Computed values

Sn4SbTe3 (space group I4/mmm, No. 139) | linear response in PBEsol | electron-phonon coupling λ 0.58
Sc2Mg5Zr (space group Amm2, No. 38) | r2SCAN meta-GGA | bulk modulus 53 GPa
CdCN2 (space group I-42d), -1.5% biaxial strain in the (100) plane | PET-OMAD-S+D3(BJ) (machine-learned potential) | lowest optical phonon at the zone centre (negative if imaginary) 17.82 cm⁻¹
Tl2MnCl6 (space group Fm-3m, No. 225) | HSE06 hybrid DFT | sizes of the largest moments within atomic spheres (Mn) 3.14 μB
La3ZnAlS7 (space group P63, No. 173), Zn-site vacancy | HSE06 hybrid DFT (remark: further charges may be stable) | transition level above valence band (+2/0) 0.83 eV | transition level below conduction band (+2/0) 2.48 eV | transition level above valence band (0/-2) 1.09 eV | transition level below conduction band (0/-2) 2.22 eV
KPdHfF7 (space group Pnna, No. 52) | r2SCAN meta-GGA | gap slope with pressure 1.8 meV/GPa | theoretical gap slope with log volume -0.08 eV | theoretical least direct gap slope with log volume -0.08 eV | log moment slope with log volume -0.01 | hydrostatic bulk modulus 42.0 GPa
C7H14ClN10NdO6 (space group P-1) | r2SCAN+rVV10 (remark: 4f levels left out) | theoretical band gap 4.24 eV
CeAu2Al (space group Fm-3m), on the lattice of CeAu2In | WC | spin polarisation near the Fermi level 48.88 % | largest spin moment on one atom 0.519 μB
Ir2CrGe (space group I4/mmm, No. 139) | r2SCAN meta-GGA | states at Fermi level with spin-orbit coupling 0.30 per eV per atom
LaPuS3 (space group Pnma) | r2SCAN meta-GGA | energy above hull 0.0 meV/atom | cohesive energy 5.55 eV/atom | density 6.59 g/cm³ | formation energy with spin-orbit coupling -2.331 eV/atom
YInTiO5 (space group Pnma, No. 62) | r2SCAN meta-GGA | density 5.60 g/cm³ | energy above competing phases 12 meV/atom | cohesive energy 6.25 eV/atom
ZrNbP(210) surface (space group Pnma, No. 62), top layer P, then Zr | r2SCAN meta-GGA | surface energy 2.00 J/m²
tetragonal CdSiAs2(110)/tetragonal CdGeAs2(110) | r2SCAN+rVV10 with dielectric-dependent hybrid r2SCAN band edges (remark: not checked against measurements) | valence offset (film less substrate) -0.25 eV | conduction offset (film less substrate) 0.83 eV
Mg4La5Ag (space group P4/mmm), neutral Ag interstitial, 40-atom cell | DFT (PBEsol) | density of states within about 0.4 eV of the Fermi level 0.982 states/eV per atom
ordered Ga0.5Al0.5As (space group P3m1, No. 156), +0.5% isotropic strain within the (0001) plane | TASK | theoretical smallest direct gap 1.700 eV
KPuBr6 (space group R-3, No. 148) | r2SCAN+rVV10 | formation energy -1.43 eV per atom
BaSeBr (space group Immm, No. 71) | DFT (PBEsol) | mean electron effective mass 0.50 electron masses
La2Pt4AgGa3 (space group P-4m2, No. 115) | r2SCAN meta-GGA | width of hyperbolic range 0.00 eV | mean interband ε2 from 800 to 2500 nm 43
EuCO2Cl (space group C2/m, No. 12) | r2SCAN meta-GGA | electrons per atom (filled shells, Eu 5d) 0.9 | band centre from the valence band top (filled shells, Eu 5d) -5.91 eV | electrons per atom (filled shells, Eu 4f) 6.8 | band centre from the valence band top (filled shells, Eu 4f) -0.15 eV | electrons per atom (filled shells, C 2p) 1.5 | band centre from the valence band top (filled shells, C 2p) -8.30 eV
BaYF5 (space group P4/mmm) | r2SCAN meta-GGA | mean Bader charge (Ba) 1.73 e | mean Bader charge (Y) 2.43 e | mean Bader charge (F) -0.83 e
WMoSe4 (space group P-3m1), Mo vacancy | r2SCAN+rVV10 with HSE06 band edges (remark: further charges may be stable) | zero phonon line (electron capture at charge 0) 1.05 eV | relaxation energy (electron capture at charge 0) 0.14 eV | mean phonon energy (electron capture at charge 0) 18 meV | lower bound on the Huang Rhys factor (electron capture at charge 0) 7.6 | classical barrier to nonradiative capture (electron capture at charge 0) 1.52 eV | emission peak if radiative (electron capture at charge 0) 0.91 eV
Y4Pd3Al16 (space group P4/mmm, No. 123), wavelength: 633, thickness: 10 | DFT (PBEsol) | mean absorption of a small sphere in water from 400 to 700 nm 10.6 μm² per μm³ | mean absorption of a small sphere in water from 700 to 1350 nm 3.8 μm² per μm³ | mean ε2 of the transitions between bands from 800 to 2500 nm 35.6
Cu6SnWS8 (space group F-43m, No. 216) | r2SCAN meta-GGA | strongest Raman line 336 cm-1 | strongest Raman line percent of area 65 | strongest Raman line efficiency 25000 ×10⁻⁹ per cm per sr | total Raman efficiency 39000 ×10⁻⁹ per cm per sr | mean electronic permittivity 7.34
trigonal Ge2Sb2Te5(0001)/trigonal La2O2Se(0001) junction | r2SCAN+rVV10 | work of separation 0.42 J/m² | shortest distance across 3.53 Å | interface dipole 0.15 eV
Cs3Fe2F9 (space group P63/mmc) | r2SCAN+U | energy above hull 0.0 meV/atom | density 4.40 g/cm³
Fe2Pd8Pt (space group C2/m) | EAM (force field) | volume 14.2 Å³ per atom
Nb6Cr2Sn (space group Imm2, No. 44), +1.5% isotropic strain within the (001) plane | DFT (PBEsol) | reflectance at 589 nm 60.99 % | refractive index at 589 nm 3.461 | extinction coefficient at 589 nm 3.948 | refractive index at 193 nm 1.031 | extinction coefficient at 193 nm 2.629
CaLa2Ru6P6 (space group Immm, No. 71) | r2SCAN meta-GGA (remark: metallic, and in good metals electrons carry most of the heat) | bulk over shear modulus 1.63 | longitudinal sound speed 5.29 km/s | transverse sound speed 3.07 km/s | mean sound speed 3.41 km/s | Debye temperature 391 K | minimum lattice thermal conductivity 0.95 W/(m K)
ordered HgTe0.5S0.5 (space group P1, No. 1) | r2SCAN meta-GGA (remark: doubtful: it includes the strain energy of another functional's geometry) | energy of mixing from HgTe and HgS in the P3221 structure 31.37 meV/atom
HfGeO4 (hafnium germanate) (space group I41/amd, No. 141) | r2SCAN meta-GGA | volume 11.6 Å³ per atom [experiment: HfGeO4 (I41/a): volume 10.34 Å³/atom (diffraction)]
MnFe5CoGe (space group P2/m) | r2SCAN meta-GGA (remark: doubtful: the average over energy may be far from the value at the Fermi level itself, and can even change the other way) | density of states within about 0.4 eV of the Fermi level 0.597 states/eV per atom
Ba2AmS6 (space group P42/nmc, No. 137) | r2SCAN+rVV10 | band centre from the valence band top (filled shells, S 3p) -2.64 eV